DFT results

Compound; Space group; Case; Method; Remark; Result; measured
KZr(HPO4)(PO4); P2/c; K monovacancy, site 2e at 0 0.02 0.25; r2SCAN with HSE06 band edges; further charges may be stable; "ZPL of the conduction-band-to-defect transition (initial charge state 0) 4.43 eV; lattice relaxation energy for electron capture by the 0 charge state 1.67 eV; avg. phonon energy (e⁻ capture at q = 0) 116 meV; classical electron capture barrier for charge state 0 1.14 eV; luminescence band maximum for radiative capture of an electron by the defect with charge 0 2.76 eV; emission linewidth at room temperature for electron capture by the 0 charge state 1.05 eV"; -
Pd4Pt3Ga; C2/m; -; r²SCAN; -; "absorption cross section per particle volume (C_abs/V) for a small sphere immersed in water, 400 to 700 nm 15 μm²/μm³; absorption cross section per particle volume (C_abs/V) for a small sphere immersed in water, 700 to 1350 nm 3.2 μm²/μm³"; -
Nb2C(100) deposited on Cu(111), lattice match 3; -; -; r2SCAN+rVV10; -; "interfacial work of separation 3.08 J/m^2; closest atomic contact across the interface 2.06 angstrom; work function difference (film minus the substrate) -1.38 eV"; -
Ca2VO4; I-42d; -; r2SCAN+U; -; "dNN(V–O) 1.80 angstrom; dNN(Ca–O) 2.28 angstrom"; -
Ba2CaPb3S6; C2/m; -; B1WC; doubtful: it includes the strain energy of another functional's geometry; energy of mixing ΔE_mix (reference states: CaPbS2 and BaPbS2, both in space group R-3m) 10.96 meV/atom; -
LiScAgIn; F-43m; -; r²SCAN; -; "ħω_p 1.10 eV; root mean square (RMS) electron velocity on the Fermi surface 2.41 ×10⁵ m/s; ρ0 × λ 102 ×10⁻¹⁶ Ω m²"; -
Nb4MoRu; P4/mmm; ruthenium-99 Mössbauer spectra; r²SCAN; -; "δ(Ru) relative to metallic Ru 0.00 mm/s; nuclear quadrupole coupling constant of ruthenium -0.41 mm/s; electric field gradient (EFG) Vzz at ruthenium nuclei -5.29 ×10²¹ V/m²; asymmetry parameter η of the Ru EFG tensor 0.00"; -
LuNi4Cd; F-43m; -; r²SCAN; -; "imaginary part of the interband dielectric function at 3 eV 9.1; imaginary part of the interband dielectric function at 5 eV 7.3"; -
MgMnPa2O8; C2; -; r²SCAN; -; electron band mass 4.60 m_0; -
Co5Zn; C2/m; -; r²SCAN; -; "electric field gradient (EFG) Vzz at zinc nuclei 1.85 ×10²¹ V/m²; asymmetry parameter η of the Zn EFG tensor 0.42; absolute value of eQV_zz/h at the zinc nucleus 5.45 MHz; highest nuclear quadrupole resonance frequency of zinc 1.58 MHz"; -
Sc2Ti3N4; P-3m1; -; r²SCAN; doubtful; N(E) within ~0.2 eV of EF 0.385 states/eV per atom; -
SrBi2O(BO3)2; P63/m; -; r2SCAN+rVV10; -; "energy above the ground-state hull 0.0 meV/atom; atomisation energy per atom 5.60 eV atom⁻¹; crystal density 6.92 g/cm³; ΔEf with SOC -2.224 eV atom⁻¹"; -
TiTaO4(100) surface; I4_1md; terminated by O over TiTaO2, from the bulk band edges; r2SCAN+U; -; VBM depth below vacuum 5.4 eV; -
SrFeO3; C222_1; -; r2SCAN+U; -; "maximum spin moment within an atomic sphere 3.31 μB; mean spin-splitting energy over the uppermost 1 eV of the occupied bands 0.016 eV; splitting between spin-up and spin-down bands averaged over the bottom 1 eV of empty states 0.020 eV; altermagnetic stabilisation energy, min E_other − min EAM 6.8 meV per magnetic atom"; SrFeO3 (Pm-3m): ordered moment = 2.96 μB (for Fe, at 2 K, by neutron diffraction, on a single crystal)
Co2Pd2Zn9; I-43m; double counting: fixed, bands: r2scan, kelvin: 600; r2SCAN+DMFT at 600 K with a fixed double counting, paramagnetic; -; "PM-state E_gap (DMFT) 0.0 eV; largest long-lived local moment along one axis in paramagnetic DMFT 0.53 μB; largest equal-time local moment ⟨m_z²⟩^(1/2) from dynamical mean-field theory (DMFT) 1.45 μB"; -
Ba3In4O9; R32; free carriers (electrons); HSE06+SOC; -; "Seebeck coefficient (1e+18 cm⁻³ doping, 300 K) -329 μV/K; Seebeck coefficient (1e+19 cm⁻³ doping, 300 K) -148 μV/K; Seebeck coefficient (1e+20 cm⁻³ doping, 300 K) -40 μV/K"; -